Calculated properties

DFT (LDA) gives B2 InTe (under 6 GPa) a density of states within about 0.2 eV of the Fermi level of 0.599 states/eV per atom and a mean Fermi velocity of 8.775 10⁵ m/s. DFT (r2SCAN) predicts that GdGa (Cmcm, No. 63) has a bulk modulus of 67 GPa. r2SCAN with spin–orbit coupling predicts that n-type carriers in SrPd3O4 (Pm-3n, No. 223) (remark: The undoped crystal's own electrons and holes change the coefficient by 10 μV/K or more up to 10²⁰ per cm³ at 300 K, up to 10²¹ at 600 K and up to 10²¹ at 900 K, and the second set's often at heavier doping and lower temperature too. Those values, of which some even have their sign reversed, hang on the overlap, and on giving electrons and holes the same relaxation time. r2SCAN can close a real gap) has a Seebeck coefficient at 300 K (doping 1e+18 per cm³) of -12 μV/K, a Seebeck coefficient at 300 K (doping 1e+19 per cm³) of -14 μV/K, a Seebeck coefficient at 300 K (doping 1e+20 per cm³) of -36 μV/K and a Seebeck coefficient at 300 K (doping 1e+21 per cm³) of -55 μV/K. DFT (r2SCAN) predicts that Tutton salt K2Cu(SO4)2·6H2O has a hole mass (along b) of 26 m_e and a hole mass (along c) of 42 m_e. DFT (r2SCAN) gives Ge on the P site (Ge_P) (site 1 of 3) in Ga2Al3P5 (I-4m2, No. 119) (1/25 substitution) a lattice constant a of 3.876 Å, a lattice constant c of 27.38 Å, a mean distance from the doped site to its 4 nearest neighbours of 2.417 Å and a change in volume per atom of 0.609 %. vdW-DF-cx predicts that Ag2CdI4 (I-42m, No. 121) has a lowest optical phonon at the zone centre (negative if imaginary) of 25.09 cm⁻¹. HISS predicts that TaPt3 (Fm-3m, No. 225) has a volume of 15.7 Å³ per atom. When TaPt3 (Pmmn) is measured, the volume is 15.39 Å³/atom (diffraction). hybrid DFT (HSE06) gives Rb3NaAg2Sb2 (Pm, No. 6) a theoretical least direct gap of 1.69 eV, a theoretical band gap with spin-orbit coupling of 1.46 eV and a theoretical least direct gap with spin-orbit coupling of 1.64 eV.